DFT results

DFT-r2SCAN predicts that BaAl2Si2 (I4/mmm) has a density of states N(E) averaged over approximately EF ± 0.2 eV of 0.220 states/eV per atom.
r2SCAN+rVV10 gives Th2SbAsN2 (P-4m2) a volume per atom of 22.1 Å³/atom.
r2SCAN+rVV10 predicts that SrPtSb-type BaPtAs has a ΔHf of -1.12 eV per atom.
DFT-r2SCAN gives NaNbO3 (phase Q) a density ρ of 4.58 g/cm³, an energy relative to competing phases of -49 meV atom⁻¹ and a cohesive energy per atom of 5.95 eV per atom. As measured, NaNbO3 (orthorhombic, Pbcm) has a density of 4.55 g/cm³.
SevenNet-0 (machine-learned potential) gives Cu (biaxially strained by -2.25% in the (001) plane, cell otherwise fixed) a ΔE vs. the undeformed cell of 12.14 meV atom⁻¹ and a mean in-plane stress σ∥ (positive = tensile) of -7.846 GPa.
DFT-r2SCAN gives SrCa2MoO6 (R3) (spin polarization neglected) a volume per atom of 14.2 Å³/atom.
PET-OMAD-S (machine-learned potential) predicts that LiBaAs (P-6m2) (at 0.5 gigapascals) has a volume per atom of 26.0 Å³/atom.
DFT-r2SCAN predicts that RbCr4O8 (I4/m) has a density ρ of 4.93 g/cm³, an energy relative to competing phases of 10 meV atom⁻¹, a cohesive energy per atom of 5.14 eV per atom and a N(EF) of 0.23 per eV per atom.
DFT-PBE gives Cl_S (site 2 of 4) in HfSnS4 (P3m1) (1 out of 16) (remark: doubtful) a total spin moment per cell of 0.000 μB and a largest local spin magnetic moment μ_spin of 0.000 μB.
MEAM (force field) gives Mn2Fe3 (Immm) a bulk modulus B of 149 GPa. Experiment gives Mn2Fe3 (alloy, Fm-3m) a bulk modulus of 123 GPa (293 K, ultrasonic pulse-echo overlap).
DFT-r2SCAN gives YMnFeO4 (P2/m) a computed Eg^dir of 0.47 eV.
DFT-r2SCAN gives Lu3BC (Pm-3m) a volume per atom of 19.2 Å³/atom.
DFT-PBE predicts that Mg3Pd2AuH3 (Pmmm) has a magnetic moment per atom of 0.00 μB per atom.
DFT-r2SCAN gives LaAlGe (Cmcm) a volume per atom of 23.1 Å³/atom. Experimentally, LaAlGe (I41md) has a volume of 23.23 Å³/atom (diffraction).
DFT-r2SCAN gives CsK2PdH3 (P4/mmm) a computed energy band gap of 1.65 eV.
WC predicts that ZnO (uniaxial strain ε = +2.25% along [0001]) has a lowest optical-branch frequency at the BZ center (negative for an imaginary mode) of 105.2 cm-1.
PBE+D3 gives ordered CdS0.75Se0.25 (P-43m) a volume per atom of 26.0 Å³/atom.
DFT-PBEsol predicts that cubic BaCl2 has a ν_VRH of 0.330, a longitudinal sound velocity vl (polycrystalline) of 3.740 km/s, a transverse wave speed cT in a polycrystalline solid of 1.885 km/s and an elastic Debye temperature θD of 198.9 K.
DFT-PBE predicts that Ti2CoAl (Fm-3m) has a maximum local moment m_max of 1.51 μB, a magnetization of 0.00 T, a magnitude of the spin polarization at the Fermi level of 0.0 % and a ferromagnetic stabilization energy relative to the lowest competing magnetic order of -32 meV per magnetic atom.
DFT-r2SCAN gives K4PbO4 (P-1) a volume per atom of 20.8 Å³/atom. When K4PbO4 (P-1) is measured, the volume is 20.79 Å³/atom (diffraction).
DFT-r2SCAN predicts that LiEuF3 (Pm-3m) has an average surface energy of the equilibrium crystal shape of 0.56 J/m^2, a Wulff shape flatness of 1, an elongation of the equilibrium crystal shape of 1, a sphericity of the Wulff shape of 0.92 and a ΔEf (5 nm particle) of -3.636 eV per atom.
DFT-PBEsol gives Mg2SiO4 (Fd-3m) (+2.4% uniaxial strain along [001]) a volume per atom of 9.5 Å³/atom. As measured, unstrained Mg2SiO4 (Fd-3m) has a volume of 9.36 Å³/atom (diffraction).
DFT-r2SCAN gives ScSn2 (I4_1/amd) a mean interband contribution to Im ε between 800 and 2500 nm of 50.7, an average 700–1350 nm optical absorption per particle volume for a small spherical nanoparticle in water of 4.4 μm² per μm³ and an average 400–700 nm optical absorption per particle volume for a small spherical nanoparticle in water of 13.4 μm² per μm³.
DFT-r2SCAN gives NaAlSi2 (I-42d) a volume per atom of 20.2 Å³/atom.